Calculated properties

cubic CuGaPtTi (space group F-43m) was studied in DFT-r2SCAN, where its shortest Cu–Ga distance equals 2.65 Å and its shortest Ti–Pt distance equals 2.65 Å.
Within r²SCAN+rVV10, TiN(100) (Fm-3m) deposited on ZrCoBi(110) (F-43m) is found to have a shortest film–substrate distance of 2.17 Å and an interface dipole potential of -0.928 eV.
cubic Ir5NiS8 (space group F-43m) was studied in DFT-r2SCAN, where its real part ε1 of the complex permittivity for 633 nm light equals 7.6 and its imaginary permittivity ε″ at 633 nm equals 7.9.
Ni12GaGe3 (space group P4/mmm) was studied in DFT-r2SCAN, where its plasma frequency ωp equals 1.90 eV, its r.m.s. Fermi speed equals 1.64 ×10⁵ m/s, its ρ0 × λ equals 28.1 ×10⁻¹⁶ Ω m², its ωp,min equals 1.68 eV, its plasma frequency along the direction where it is highest equals 2.00 eV and its ρλ along the most favorable axis equals 24.9 ×10⁻¹⁶ Ω m².
Within DFT-r2SCAN, tetragonal C5Hf4Ti (space group I4/m) is found to have a one-dimensional r.m.s. amplitude of vibration of hafnium atoms at 0 K of 0.025 Å, a one-dimensional r.m.s. amplitude of vibration of titanium atoms at 0 K of 0.038 Å and a one-dimensional r.m.s. amplitude of vibration of carbon atoms at 0 K of 0.051 Å.
Within DFT-r2SCAN, B2 CdLa is found to have a reflection dip wavelength λ_dip of 670 nm and a dip reflectance of 57 %.
tetragonal Cu2S4SnZn (space group P-42c) was studied in SOGGA11-X, where its calculated smallest valence-to-conduction band gap at the same k-point equals 3.236 eV.
A Pr dopant on a Sr site (Pr_Sr) in hexagonal Ba3N2Sb2Sr3 (space group P63/mmc) (at the allowed chemical potentials that minimize its formation energy) was studied in r²SCAN+rVV10 with HSE06 band edges, where its defect formation energy with EF halfway between the VBM and CBM equals 0.44 eV.
NaAg2AlF8 (space group C2/m) was studied in DFT-HSE06, where its calculated E_gap equals 2.94 eV.
orthorhombic As2CsMg3SbZn (space group Pmm2) was studied in DFT-r2SCAN, where its electron effective mass m* equals 0.19 m_0.
a tetragonal As4CdGe2Zn(001) slab (space group I-4) (outermost layer a half layer of As, subsurface ZnGe, from the bulk band edges) was studied in DFT-HSE06, where its surface electron affinity (EA) equals 4.62 eV.
Interstitial N in Sr2PO3N (space group Pnma) was studied in r²SCAN with HSE06 band edges, where its (0/-1) CTL above the VBM equals 2.84 eV and its (0/-1) CTL below the CBM equals 2.41 eV.
monoclinic Al2Na2SSe3 (space group C2) was studied in r²SCAN+rVV10, where its E_f equals -1.26 eV/atom.
trigonal Bi2Cl3Cs3I6 (space group P-3m1) was studied in r²SCAN+rVV10, where its a-axis lattice constant equals 8.231 Å and its c-axis length equals 9.941 Å. Experimentally, it has a = 8.244, c = 10.034 Å (trigonal layered <111> halide perovskite, 300 K, synchrotron powder XRD refinement).
CaO3Si-walstromite was studied in DFT-r2SCAN, where its a-axis lattice thermal conductivity at 300 K (r2SCAN, phonon BTE) equals 2.83 W m-1 K-1, its lattice contribution to the thermal conductivity along b at 300 K (Boltzmann transport, r2SCAN meta-GGA) equals 2.83 W m-1 K-1, its c-axis lattice thermal conductivity at 300 K from the Boltzmann transport equation with r2SCAN equals 2.82 W m-1 K-1, its MFP below which phonons contribute 50% of κ_lat at 300 K (r²SCAN, BTE) equals 19.1 nm, its mean κ_lat at 300 K with no phonon–isotope scattering (r2SCAN phonon BTE) equals 2.98 W m-1 K-1 and its four-phonon contribution to the total scattering rate of heat-carrying phonons at 300 K (BTE, r2SCAN) equals 6.6 %. As measured, it has a thermal conductivity of 4.04 W/(m K) (wollastonite, 298 K) and a thermal conductivity of 2.5 W/(m K) (wollastonite).
Within DFT-r2SCAN, PbCuF4 (space group I4/mcm) is found to have a V/N of 14.7 Å³/atom.